Computed values

Negative charge carriers (e⁻) in thallium(I) formate in #52 was studied in r²SCAN + SOC, where its thermoelectric power (TEP) at room temperature with doping of 1e+18 per cubic centimetre equals -484 μV/K, its thermoelectric power (TEP) at room temperature with doping of 1e+19 per cubic centimetre equals -291 μV/K, its thermoelectric power (TEP) at room temperature with doping of 1e+20 per cubic centimetre equals -136 μV/K and its thermoelectric power (TEP) at room temperature with doping of 1e+21 per cubic centimetre equals -49 μV/K. Within r²SCAN with HSE06 band edges, VB2 on c-BN(110) (remark: this method failed its lab check) is found to have an Ec − EF at the interface of 3.11 eV and an EF − Ev at the interface of 2.68 eV. SrMgB2O5 in #61 was studied in a hybrid's calculation of manganese's light (HSE06 ΔSCF on r²SCAN+U's structure, scaled to measurement), where its Mn²⁺ emission energy equals 2.02 eV. V(Cu) in cuprite dicopper oxide was studied in r²SCAN with HSE06 band edges, where its (0/−) level relative to the valence band maximum equals 0.20 eV and its (0/−) level's depth below the conduction band minimum equals 1.83 eV. Neutral S(Mo) (site 2 of 2) in VMo2NbS8 in #8 (24-atom cell, from the pure elements) was studied in PET-OMAD-S (machine-learned potential) (remark: doubtful: it includes the strain energy of another functional's geometry), where its defect formation energy equals 5.04 eV. Y4MgGa12 in #229 was studied in r²SCAN, where its lowest E_f (antisite pair) equals 0.76 eV. Negative charge carriers (e⁻) in Pb7SnTe8 in #225 was studied in r²SCAN + SOC (remark: The undoped crystal's own electrons and holes change the coefficient by 10 μV/K or more up to 10¹⁸ per cm³ at 300 K, up to 10¹⁹ at 600 K and up to 10¹⁹ at 900 K, and the second set's often at heavier doping and lower temperature too. Those values hang on the overlap, and on giving electrons and holes the same relaxation time. r2SCAN can close a real gap. HSE06 gives these bands no gap), where its thermoelectric power (TEP) at 600 K with doping of 1e+18 per cubic centimetre equals -59 μV/K, its thermoelectric power (TEP) at 600 K with doping of 1e+19 per cubic centimetre equals -122 μV/K and its thermoelectric power (TEP) at 600 K with doping of 1e+20 per cubic centimetre equals -88 μV/K. Ti4Nb3Mo4 in C2/m was studied in r²SCAN, where its DOS at the Fermi level equals 1.06 per eV per atom.